Computed values

* Sb(0001) on TiO2(101) (rutile structure): r2SCAN+rVV10 interface spacing 2.79 Å
* AlCuCa (#129): r²SCAN (ρλ)_c 36.15 10⁻¹⁶ Ω m²
* PaLiBr6 (#12): r2SCAN+rVV10 shifted to the HSE06 gap refractive index n along [010] at λ = 589 nm 2.02, refractive index n for 589 nm light polarised at 55° to the c axis 2.06, refractive index for 589 nm light polarised at an angle of 35° to the a-axis 2.08
* Te33.33O66.67 glass, N_i, mean over sites: HSE06 (remark: this method missed its lab check; a learned potential made the glass) vertical trap level above the valence band edge for q = +1 → 0 3.13 eV, vertical CTL (+1 → 0) depth from the CBM 0.79 eV, vertical trap level above the valence band edge for q = 0 → +1 0.31 eV, vertical CTL (0 → +1) depth from the CBM 3.62 eV, vertical trap level above the valence band edge for q = 0 → -1 3.71 eV
* MgMn3Br8 (R-3m): r2SCAN+U+rVV10 energy above the convex hull 0.0 meV per atom, ρ 4.27 g/cm3
* MoRuPdO6 (#2): r²SCAN ρ 6.23 g/cm3, energy relative to competing phases 68 meV per atom, cohesive energy Ec 5.05 eV atom⁻¹, N(EF) 0.22 per eV per atom
* ordered Sn0.5Ge0.5Te (#11): phonons at Γ and the response to a field (r2SCAN+rVV10) total (electronic + ionic) dielectric constant passed to AMSET 30.3, effective energy of the polar optical phonons 17 meV
* MgPt2Si (Cmcm): r²SCAN modulus of rigidity 59.5 GPa, E-modulus 159 GPa, ν 0.33, ρ 11.9 g/cm3, bulk modulus −V(∂P/∂V) 151 GPa, AU 1.1
* Be3(AsO4)2·2H2O (C2/c): r²SCAN splitting of the top two valence bands 0.02 eV
* ZnLi2Cl4 (#62): r²SCAN energy above the convex hull 0.0 meV per atom, cohesive energy Ec 3.18 eV atom⁻¹, ρ 2.57 g/cm3
* MgCN2 (#194), V_Mg, in the growth that favours it most: r2SCAN with HSE06 band edges (remark: further charges may be stable) defect formation enthalpy with the Fermi energy at midgap 3.43 eV
* BaZnO2 (Cmcm), -1.5% biaxial strain in the (001) plane: rigid-ion Morse (force field) cell volume per atom 15.2 Å³ per atom; vs observed: unstrained BaZnO2 (P3121): volume 16.84 Å³/atom (diffraction)
* amorphous Sb51Ge11Te38: r2SCAN+rVV10 (remark: a learned potential made the glass) mass density 5.961 g/cm3, E-modulus 27.257 GPa, average CN 2.900, mean bond distance 2.861 Å, E_form 0.063 eV atom⁻¹
* CoKF6 (#166): r2SCAN+U cell volume per atom 13.7 Å³ per atom
* BeS (#136), +1.5% biaxial strain in the (001) plane: r²SCAN calculated Eg (direct) 4.483 eV
* MoOI2 (#12): r2SCAN+U+rVV10 cell volume per atom 27.0 Å³ per atom
* AgTl2AsCl6 (#87): HSE06 calculated VBM–CBM gap 2.37 eV
* Ba2Sr3B3O9Cl (#20): r²SCAN cell volume per atom 15.6 Å³ per atom
* Au3Yb (#59): r²SCAN Yb 5d PDOS at EF (states/eV/Yb atom) 0.46, Yb 4f PDOS at EF (states/eV/Yb atom) 3.66, Au 5d PDOS at EF (states/eV/Au atom) 0.069
* TaCr3Ag2S8 (#10), H_i[0], 28-atom cell: PBEsol (remark: not the ground state) calculated gap between the highest occupied and lowest unoccupied levels 0.000 eV
* ZnSrO2 (#152), at 300 K: r²SCAN third-order force as a percentage of the second-order force for classical thermal displacements 21, percentage contribution of four-phonon processes to the scattering of heat-carrying phonons 27, percentage of κ_lat carried by phonon coherences 22
* TiBeO3 (#167): r2SCAN+rVV10 bulk elastic modulus 240 GPa
* Al3Ir2Fe (#123): MACE-MPA-0 (machine-learned potential) bulk elastic modulus 231 GPa
* AgYBaSe3 (#63), H_i, in the growth that favours it most: r2SCAN+rVV10 with HSE06 band edges formation energy E_f of the defect with charge +1 for a Fermi level at the top of the valence band 0.83 eV, formation energy E_f of the defect with charge -1 for a Fermi level at the top of the valence band 3.26 eV
* In2CaAs2 (#166), electron transport: HSE06+SOC absolute Seebeck coefficient S(T = 900 K) at doping level N = 1e+18 cm⁻³ -262 uV/K, absolute Seebeck coefficient S(T = 900 K) at doping level N = 1e+19 cm⁻³ -282 uV/K, absolute Seebeck coefficient S(T = 900 K) at doping level N = 1e+20 cm⁻³ -163 uV/K
* WBa3O6 (#225): r²SCAN (remark: elastically unstable) ρ 6.62 g/cm3
* NpAc2LiS6 (#14): r²SCAN cell volume per atom 24.7 Å³ per atom
* Y2CoRuO6 (P21/c): r2SCAN+U Ru–O nearest-neighbor distance 1.95 Å, Co–O nearest-neighbor distance 2.07 Å, Y–O nearest-neighbor distance 2.25 Å
* Mg4In10Ga (I4/m): r²SCAN 450 nm reflectance 77 %, 550 nm reflectance 81 %, 633 nm reflectance 83 %, 650 nm reflectance 83 %
* ZnBe2S3 (Cc): HSE06 calculated minimum direct energy gap 4.36 eV
* RuAsP (Pmn21): HSE06+SOC Seebeck coefficient Sa of the undoped material at 600 K 191 uV/K, Seebeck coefficient Sa of the undoped material at 900 K 56 uV/K, Seebeck coefficient Sb of the undoped material at 600 K 126 uV/K, Seebeck coefficient Sb of the undoped material at 900 K 38 uV/K, thermopower S (undoped, c direction, 600 K) 684 uV/K, thermopower S (undoped, c direction, 900 K) 483 uV/K
* CdI2-type PtO2: r2SCAN+rVV10 bulk elastic modulus 100 GPa; vs observed: PtO2 (Pa-3): bulk modulus 314 GPa